ordered Cd₀.₅Zn₀.₅Te (space group P3m1) ((0001) plane strained biaxially by +1.6%) was studied in revPBE, where its harmonic mean of the directional hole effective masses equals 0.228 m_e. Within r²SCAN, Cu₂MgO₄ (space group I4₁/a) is found to have an average volume per atom of 9.6 Å³/atom. cubic Ag2O (space group Pn-3m) (at 6 GPa) was studied in PBEsol, where its C11 equals 114.8 GPa, its C12 equals 119.7 GPa and its C44 equals -9.19 GPa. Within PBEsol, β-CuPd is found to have a bulk modulus of 185 GPa. Within r2SCAN+U, La₂MnO₆Pb (space group R3) is found to have a largest local moment of 4.11 Bohr magnetons, a saturation magnetisation μ_0M_s of 0.00 T and a FM stabilisation energy against the most favourable competing order of -35 meV per magnetic atom. Within r2SCAN+U, CoO₄P (space group P3₁21) is found to have a net magnetic moment μ of 0.00 Bohr magnetons per atom. Within r²SCAN, FeGa₂MnNi₄ (space group R3̄m) is found to have an average volume per atom of 11.8 Å³/atom. Within PBEsol, Al₂CuIr (space group P4/mmm) is found to have a bulk modulus of 181 GPa. Within r2SCAN+U+rVV10, Mn₂O₆SmTb (space group P2₁/m) is found to have a theoretical density of 7.43 g/cm3 and an energy above the lowest-energy combination of other phases of 2 meV/atom. LuPdSb (space group F4̄3m) (lattice fixed to that of LuNiSb) was studied in HSE06, where its calculated minimum direct band gap equals 1.648 eV. Within PBE, ordered Mg₀.₅Zn₀.₅Se (space group R3m) is found to have a lowest q = 0 optical phonon frequency ν_opt (minus sign if imaginary) of 53.31 cm-1. Within r2SCAN+rVV10, YCu2Ge2 (space group I4/mmm) is found to have an enthalpy of formation of -0.57 eV per atom. Within PBEsol, cubic diamond (C) ((001) plane strained biaxially by +2%) is found to have a lowest q = 0 optical phonon frequency ν_opt (minus sign if imaginary) of 1255 cm-1, an ε_∞ (isotropic average) of 5.935, an orientation-averaged phonon thermal conductivity at room temperature of 1983 W/m-K, a 300 K lattice thermal conductivity (LTC) transverse to the c axis of 1983 W/m-K, a lattice thermal conductivity parallel to c (300 K) of 1984 W/m-K and an average κ_L at room temperature (isotopically pure) of 2779 W/m-K. In the lab, unstrained C (diamond, Fd-3m) shows an electronic permittivity of 5.5 (300 K), a thermal conductivity of 2000 W/(m K) (293 K) and a thermal conductivity of 19.5 W/(cm K) (300 K). A 2D slab of Cl₂Zn (space group R3̄m) (2 ML) was studied in PET-OMat-S+D3(BJ) (machine-learned potential), where its cleaving energy equals 0.22 J/m². Within r2SCAN+rVV10, Cl₆RbTa (space group C2/c) is found to have an enthalpy of formation of -1.89 eV per atom. When Cl6RbTa (phase not stated) is measured, the formation enthalpy is -1363.9 kJ/mol, or -1.767 eV/atom (single crystal, 298 K). Within PBEsol, marcasite-type FeP₂ is found to have a calculated electronic band gap of 0.41 eV. When it is measured, the band gap is 0.37 eV. GaAlSb2 (space group P-4m2) (-1.2% biaxial strain in the (001) plane) was studied in PBEsol+D3(BJ), where its average volume per atom equals 27.7 Å³/atom. InF3 (space group R-3c) was studied in r²SCAN (remark: without LO-TO splitting), where its ω_max(Γ) equals 597 cm-1. AgKPb₃ (space group I4mm) was studied in LDA, where its net magnetic moment μ equals 0.00 Bohr magnetons per atom. Within r2SCAN, CuGaO₂ doped to 10^19.6 cm⁻³ with magnesium, grown at 1100 °C in 10^−1 bar of hydrogen with anion and copper shares of 0.7 and 1 respectively, and subsequently annealed at 450 °C (remark: hydrogen from H2 or its compound with the anion, whichever gives it the lower chemical potential) is found to have a base-10 logarithm of the hole concentration per cm³ of 20.14 and an acceptor ionization energy of 0.452 eV. SrTiN2 (space group P4/nmm) was studied in r2SCAN+rVV10, where its calculated electronic band gap equals 1.16 eV. Measurements on SrTiN2 (P4/nmm) find a band gap of 1.63 eV (polycrystal, optical absorption edge). Within PBE, the (101̄2) surface of AgGeSr (space group P6₃/mmc) is found to have a γ_surf of 0.61 J/m². InO₂Y (space group R3̄m) was studied in r²SCAN, where its calculated electronic band gap equals 0.17 eV. A 2D slab of NbS₄Se₄W₃ (space group Cm) (1L) was studied in r2SCAN+D3(BJ), where its cleaving energy equals 0.48 J/m².